## ordered Rb₀.₅K₀.₅LaMg₂O₄ [I4/mmm, tetragonal]
MACE-MPA-0 (machine-learned potential) results
shear modulus (Hill average): 41.26 GPa
Young's modulus (Hill average): 100.9 GPa
highest zone-centre vibration of the computed cell: 554.1 cm⁻¹
Poisson's ratio (Hill average): 0.223
longitudinal speed of sound in a polycrystal: 5.311 km/s
transverse speed of sound in a polycrystal: 3.172 km/s

## zinc-blende AlP [F-43m]
GGA-PBEsol results
shear modulus (Hill average): 46.01 GPa
Young's modulus (Hill average): 117.3 GPa
elastic constant C11: 127.9 GPa
elastic constant C12: 66.09 GPa
elastic constant C44: 60.05 GPa

## Sn [I4/mmm, tetragonal]
MACE-MPA-0+D3(BJ) (machine-learned potential) results
shear modulus (Hill average): 11.16 GPa
Young's modulus (Hill average): 30.59 GPa
elastic constant C11: 43.53 GPa
elastic constant C12: 34.97 GPa
elastic constant C13: 35.64 GPa
elastic constant C33: 63.54 GPa
experiment: Sn (body-centred tetragonal, I41/amd): shear modulus 19 GPa; Sn (β, I41/amd): Young's modulus 50 GPa

## ordered Ge₀.₅Si₂Sn₀.₅C₂ [P3m1, trigonal]
SevenNet-0 (machine-learned potential) results
shear modulus (Hill average): 60.78 GPa
Young's modulus (Hill average): 160.2 GPa
elastic constant C11: 233.7 GPa
elastic constant C12: 93.68 GPa
elastic constant C13: 101.1 GPa
elastic constant C33: 261.7 GPa

## greenockite (CdS)
GGA-PBEsol results
shear modulus (Hill average): 17.19 GPa
Young's modulus (Hill average): 47.16 GPa
elastic constant C11: 85.50 GPa
elastic constant C12: 52.36 GPa
elastic constant C13: 45.07 GPa
experiment: shear modulus 15 GPa (hexagonal, polycrystal, 293 K), Young's modulus 42 GPa, C11 83.1 GPa (wurtzite), C12 58.1 GPa (hexagonal, single crystal, constant electric field), C13 46.2 GPa (hexagonal, single crystal, constant electric field)

## PbFCl-type SrFI
GGA-PBEsol results
shear modulus (Hill average): 13.86 GPa
Young's modulus (Hill average): 33.32 GPa
elastic constant C11: 65.79 GPa
elastic constant C12: 11.94 GPa
elastic constant C13: 12.65 GPa

## ordered Ge₀.₇₅Si₀.₂₅ [P3m1, trigonal]
GGA-PBEsol results
shear modulus (Hill average): 50.41 GPa
Young's modulus (Hill average): 123.3 GPa
elastic constant C11: 148.1 GPa
elastic constant C12: 42.73 GPa
elastic constant C13: 28.44 GPa
elastic constant C33: 172.7 GPa

## B1 LiF, at 10 GPa
GGA-PBEsol results
shear modulus (Hill average): 73.82 GPa
Young's modulus (Hill average): 182.4 GPa
elastic constant C11: 218.5 GPa
elastic constant C12: 62.83 GPa
elastic constant C44: 71.25 GPa
experiment: LiF (Fm-3m) at ambient pressure: Young's modulus 110 GPa, C11 111.2 GPa (single crystal, 300 K); LiF (rock salt, Fm-3m) at ambient pressure: shear modulus 48.46 GPa (297 K, adiabatic, Hill average from single-crystal constants, resonance); LiF (rock-salt, Fm-3m) at ambient pressure: C12 42 GPa (single crystal, 293 K), C44 63 GPa (single crystal, 293 K)

## SrAlSiH [P3m1, trigonal]
PET-OMAD-S (machine-learned potential) results
shear modulus (Hill average): 40.44 GPa
Young's modulus (Hill average): 96.40 GPa
elastic constant C11: 137.6 GPa
elastic constant C12: 41.11 GPa
elastic constant C13: 24.46 GPa
elastic constant C33: 59.20 GPa

## D022 NbAl3 [I4/mmm]
PET-OMAD-S (machine-learned potential) results
shear modulus (Hill average): 85.34 GPa
Young's modulus (Hill average): 205.1 GPa
elastic constant C11: 211.2 GPa
elastic constant C12: 104.9 GPa
elastic constant C13: 35.81 GPa
elastic constant C33: 256.2 GPa

## LaI [P6₃/mmc, hexagonal]
MACE-MPA-0 (machine-learned potential) results
shear modulus (Hill average): 29.88 GPa
Young's modulus (Hill average): 74.42 GPa
elastic constant C11: 84.82 GPa
elastic constant C12: 37.55 GPa
elastic constant C13: 28.43 GPa
elastic constant C33: 81.13 GPa

## antifluorite Li₂Te
GGA-PBEsol results
shear modulus (Hill average): 18.82 GPa
Young's modulus (Hill average): 45.91 GPa
elastic constant C11: 48.18 GPa
elastic constant C12: 16.81 GPa
elastic constant C44: 21.27 GPa
Poisson's ratio (Hill average): 0.219